Cl8Na2PuTl (No. 10) was studied in HSE06, where its calculated band gap equals 1.97 eV. PtS4Sc6 (No. 63) was studied in r2SCAN, where its calculated band gap equals 0.00 eV. BiCa2F (No. 14) was studied in HSE06, where its calculated band gap equals 1.57 eV. Within r2SCAN, O2Sb (No. 5) is found to have a calculated band gap of 2.99 eV. When O2Sb (phase not stated) is measured, the optical gap is 2.95 eV (UV spectroscopy). Within HSE06, GeNiS3 (No. 12) is found to have a calculated band gap of 2.49 eV. Within HSE06, Ir2O7Sr3 (No. 13) is found to have a calculated band gap of 1.34 eV. As measured, Ir2O7Sr3 (tetragonal Ruddlesden-Popper n=2, Ccce) has a band gap of 0.13 eV (quoted earlier experiment). Au2In3 (No. 164) was studied in r2SCAN, where its calculated band gap equals 0.00 eV. Within r2SCAN, La4Pd3Sn (Pmm2) is found to have a calculated band gap of 0.00 eV. Within HSEsol, Al2GaHf (No. 22) is found to have a calculated band gap of 0.00 eV. Within AM05, Hg4Se4TeZn (No. 44) (+1% biaxial strain in the (001) plane) is found to have a calculated band gap of 0.00 eV. Within HSE06, Ga4SbAs3 (P-43m) is found to have a calculated band gap of 0.79 eV. In experiments on GaAs0.75Sb0.25 (alloy, F-43m), the band gap is 1.08 eV (film, 300 K, photoemission). Mg2PbZnTe4 (Pm) (+0.5% uniaxial strain along [100]) was studied in PBEsol+D3(BJ), where its calculated band gap equals 0.74 eV.